Calculations on Zn2GeSiN4 [P21, #4] with r²SCAN yield an average volume per atom of 11 A^3/atom.
With r²SCAN, we obtain for HfZr2Ni2 [P4/mbm, #127] an average volume per atom of 18 A^3/atom.
With r²SCAN, we obtain for IrSi [Pm-3m] an average volume per atom of 13 A^3/atom. Experiment gives IrSi (Pnma) a volume of 13.99 Å³/atom (diffraction).
With r²SCAN, we obtain for KAgAsCl6 [C2, #5] an average volume per atom of 29 A^3/atom.
Calculations on YCuNiS4 [P-1, #2] with r2SCAN+rVV10 yield an average volume per atom of 19 A^3/atom.
With GGA-PBEsol, we obtain for Mn2Te3 [P63/mcm, #193] an average volume per atom of 22 A^3/atom.
Calculations on KCuPuBr5 [C2/c, #15] with r2SCAN+rVV10 yield an average volume per atom of 33 A^3/atom.
Calculations on LaBi2O4Br [P4/mmm, #123] (+0.8% uniaxial strain along [100]) with r2SCAN+D3(BJ)-ATM yield an average volume per atom of 18 A^3/atom.
With GGA-PBEsol, we obtain for Bi3AsSe2 [C2/c, #15] an average volume per atom of 27 A^3/atom.
Calculations on Pt5InAs [P4/mmm, #123] with TM yield an average volume per atom of 16 A^3/atom.
Calculations on HfW15Ru48 [Fmm2] with r²SCAN yield an average volume per atom of 14 A^3/atom.
With GGA-PBEsol, we obtain for HfAg3 [P4/nmm, #129] an average volume per atom of 18 A^3/atom.
With r²SCAN, we obtain for YMg14Zr [Pm] an average volume per atom of 23 A^3/atom.
With r²SCAN, we obtain for AgCu2TaSe4 [P-42m, #111] an average volume per atom of 25 A^3/atom.
With GGA-PBEsol, we obtain for SrCu2SbF8 [P-1, #2] an average volume per atom of 14 A^3/atom.
With PET-OMAD-S (machine-learned potential), we obtain for MgCoNi3O8 [R-3m] an average volume per atom of 10 A^3/atom.
With r2SCAN+rVV10, we obtain for TlBiPo2 [R-3m, #166] an average volume per atom of 37 A^3/atom.
Calculations on cesium lead trichloride [Cmcm, #63] with PET-OMat-S (machine-learned potential) yield an average volume per atom of 36 A^3/atom. In the lab, CsPbCl3 (Pm-3m) shows a volume of 35.22 Å³/atom (diffraction).
With r²SCAN, we obtain for TiMo3 [P4/mmm, #123] an average volume per atom of 16 A^3/atom.
Calculations on Mg5S3Se2 [Cm, #8] with LDA yield an average volume per atom of 23 A^3/atom.
With GGA-PBEsol, we obtain for Fe2BP3O12 [P63/m, #176] an average volume per atom of 12 A^3/atom. Experimentally, it has a volume of 11.49 Å³/atom (293 K, diffraction).
With r2SCAN+rVV10, we obtain for C6H24F6N2O2Sn [C2/m, #12] an average volume per atom of 9 A^3/atom.
With r2SCAN+rVV10, we obtain for CsHgSnS3 [C2/m, #12] an average volume per atom of 31 A^3/atom.
With r2SCAN+SOC, we obtain for Zr3GaSe [Cmcm] an average volume per atom of 21 A^3/atom.
With r2SCAN+rVV10, we obtain for MnRh2Pb4 [P4/mmm, #123] (remark: not the ground state) an average volume per atom of 21 A^3/atom.
Calculations on TiTa2Nb3 [P4/mmm, #123] (+1.5% uniaxial strain along [110]) with GGA-PBEsol yield an average volume per atom of 17 A^3/atom.
Calculations on NdCuAl3 [I4mm, #107] with r²SCAN yield an average volume per atom of 19 A^3/atom.
With r²SCAN, we obtain for SrCuSn2 [Cmcm, #63] an average volume per atom of 25 A^3/atom. As measured, SrCuSn2 (Cmcm) has a volume of 25.24 Å³/atom (diffraction).
With r2SCAN+U, we obtain for Ba4Cu3TiO9 [Pm-3n, #223] an average volume per atom of 14 A^3/atom.
Calculations on Pt3AgAu2 [P-3m1] with r²SCAN yield an average volume per atom of 16 A^3/atom.
Calculations on Ag2ZnSiSe4 [I-4] with r²SCAN yield an average volume per atom of 24 A^3/atom.
With r²SCAN, we obtain for Pd2PtAu [P4/mmm, #123] an average volume per atom of 16 A^3/atom.